Computed values

## NiRu2Hf3 (P4/mmm, tetragonal), (110) facet, 6.8 Å thick film
r2SCAN results
surface energy: 2.16 J/m^2

## monoclinic molybdenum ditelluride (001) on a tetragonal calcium chromate (100) substrate
r2SCAN+rVV10 results
closest atomic contact across the interface: 3.23 Å
dipole-induced potential shift at the interface: -0.599 eV

## Zr2Pt2GaSb (I-42d), Pt vacancy, in the growth that favours it most
r2SCAN with HSE06 band edges results
defect formation enthalpy with the Fermi energy at midgap: 1.59 eV

## Hg2Cd3S5 (R3m, rhombohedral)
LDA results
remark: doubtful: the gap is so narrow that the bands may be crossed or inverted
calculated direct gap Eg,dir: 0.036 eV

## ScMgRuPd (P4mm)
r2SCAN results
CIE L*: 78
CIE a*: 5
b*: 9
chroma C*: 11

## LiNd2OsO6 (P21/c), at 600 K
r2SCAN results
frequency at 50% cumulative lattice thermal conductivity: 52 cm⁻¹
frequency at 90% cumulative lattice thermal conductivity: 138 cm⁻¹

## PdTe2 (P-3m1), dilute Sn solute
r2SCAN+rVV10 results
remark: it replaces Te
heat of solution ΔH_sol at the solubility limit: 0.29 eV
volume change ΔV: -3.0 Å³ per solute atom

## RbCu3O2 (P-3m1)
HSE06 results
calculated VBM–CBM gap: 2.75 eV

## AlIn2P3 (Cc, monoclinic)
HSE06 results
calculated smallest valence-to-conduction band separation at the same k-point: 2.25 eV

## W2N (P-31m)
r2SCAN results
C33: 450.3 GPa
C44: 190.4 GPa
Poisson's ratio (Hill): 0.335
longitudinal acoustic velocity (polycrystalline average): 5.522 km/s
polycrystalline shear wave velocity: 2.749 km/s
Debye temperature from elastic constants: 398.3 K

## SmPO4 (P21/c)
r2SCAN results
phonon free energy Fph(50 K): 88 meV per atom
phonon free energy Fph(100 K): 86 meV per atom
phonon free energy Fph(200 K): 78 meV per atom
phonon free energy Fph(298 K): 63 meV per atom
phonon free energy Fph(600 K): -14 meV per atom
phonon free energy Fph(1000 K): -168 meV per atom

## PdP2 (C2/c, monoclinic)
r2SCAN results
αe: 0.043
polaron binding energy for electrons: 1.3 meV
polaron mass for electrons: 0.19 mₑ
hole–LO-phonon Fröhlich coupling αh: 0.075
polaron binding energy for holes: 2.4 meV
average longitudinal optical (LO) phonon energy: 31 meV

## Fe2BaF8 (C2, monoclinic)
r2SCAN+U results
elastic modulus c46: -15.0 GPa

## Sn2InAu4Sb (I4/mmm, tetragonal)
r2SCAN results
remark: metallic, and in good metals electrons carry most of the heat
B/G: 6.29
vl: 2.98 km/s
transverse elastic wave velocity vt: 1.08 km/s
Debye sound velocity vD: 1.22 km/s
Debye temp.: 128 K
amorphous limit of the lattice thermal conductivity: 0.35 W/(m·K)

## Al4Cu3Co (P4/mmm, tetragonal)
r2SCAN, harmonic results
r²SCAN maximum phonon frequency ω_max: 393 cm⁻¹
lowest phonon frequency at cell-doubling wave vectors from r2SCAN (negative values denote imaginary modes): 59 cm⁻¹
r2SCAN ratio of the top to the bottom of the first phonon gap (1 if gapless): 1.06
volumetric heat capacity at 298 K in the harmonic approximation (r2SCAN): 2.967 MJ/(m³·K)

## AlBN2 (P3m1, trigonal), strained +2.25% in shear between [11-20] and [1-100]
r2SCAN results
calculated direct gap Eg,dir: 5.620 eV

## RhAgGeS4 (Imma, orthorhombic), n-type carriers
HSE06 + spin-orbit coupling results
peak thermoelectric power factor per relaxation time at 300 K: 12 ×10¹⁰ W/(m K² s)
peak thermoelectric power factor per relaxation time at 600 K: 39 ×10¹⁰ W/(m K² s)
peak thermoelectric power factor per relaxation time at 900 K: 64 ×10¹⁰ W/(m K² s)

## CuNi2Ru (P-6m2, hexagonal), ε = -2.25% along [1-100], all other strain components zero
LDA results
DOS near EF (about ±0.2 eV): 1.064 states/eV per atom
Fermi velocity averaged over the Fermi surface: 3.221 10⁵ m/s

## hexagonal zirconium(0001) on a tetragonal AgLaOS(001) substrate
r2SCAN+rVV10 results
closest atomic contact across the interface: 2.64 Å
dipole-induced potential shift at the interface: 0.560 eV

## Sn2Sr5As6 (Pbam, orthorhombic), neutral strontium vacancy, Wyckoff 2a, (x, y, z) = (0, 0, 0), Sr-rich chemical potentials
r2SCAN+rVV10 results
formation energy before relaxation: 4.95 eV
total magnetic moment change ΔM: 0.0 Bohr magnetons

## PaCeN2 (R-3m, rhombohedral)
r2SCAN results
V/N: 15.8 Å³ per atom

## MoK3O4 (P-1, triclinic)
r2SCAN+U results
mean free path at which the normalized cumulative κph reaches 0.5 at 300 K in r²SCAN+U BTE calculations: 8.9 nm
Γ_4ph/Γ_total of heat-carrying phonons at 300 K (r2SCAN+U, BTE): 14.6 %

## HgTe (P6_3/mmc, hexagonal)
HISS results
remark: doubtful: it relaxed to a cell whose proportions differ from the given one's by over 8%
V/N: 35.9 Å³ per atom
experiment: HgTe (F-43m): volume = 34.01 Å³/atom (diffraction)

## NpS2Cl2 (C2/m, monoclinic)
r2SCAN+rVV10 results
V/N: 26.4 Å³ per atom

## EuCl3 (P2_1/m, monoclinic)
r2SCAN+rVV10 results
band-gap shift per unit pressure: 11.1 meV/GPa
calculated change in band gap per unit volumetric strain: -0.41 eV
calculated logarithmic volume derivative of the minimum direct bandgap: -0.87 eV
d ln μ/d ln V of the magnetic moment μ: 0.13
bulk modulus: 37.0 GPa

## Pd5Ta (Cmmm, orthorhombic), (010)-plane biaxial strain: +1.6%
PBEsol results
DOS near EF (about ±0.2 eV): 0.529 states/eV per atom
strain energy: 5.840 meV per atom
mean in-plane stress σ∥ (positive = tensile): 3.896 GPa

## Zn2AuCs (R3m, rhombohedral), (0001) facet
r2SCAN results
surface energy: 0.28 J/m^2

## PtNiCa (Imma, orthorhombic), (110) facet, terminated by a half-occupied layer of NiPt, with Ca beneath
r2SCAN results
isotropic part of the surface stress tensor (positive for tension): 1.9 N/m

## Na4HfTe4 (I-42m)
r2SCAN+rVV10 results
E_form: -0.98 eV/atom

## Mn2PbCs3Br9 (P-3m1, trigonal)
HSE06 results
calculated VBM–CBM gap: 3.58 eV

## AlGaAuCa (C2/m, monoclinic)
r2SCAN results
Ca-site Vzz: 2.30 ×10²¹ V/m²
(Vxx − Vyy)/Vzz at the Ca site: 0.66
magnitude of CQ(Ca): 2.27 MHz
frequency of the uppermost Ca NQR line: 0.464 MHz
Ga-site Vzz: 3.92 ×10²¹ V/m²
(Vxx − Vyy)/Vzz at the Ga site: 0.52

## MnCuLaSe3 (P2_1/m, monoclinic)
r2SCAN results
electron mass 4° off the a-axis: 0.39 mₑ
electron effective mass me* along the b direction: 0.58 mₑ
effective mass of electrons at an angle of 4° to the normal of the ab plane: 2.5 mₑ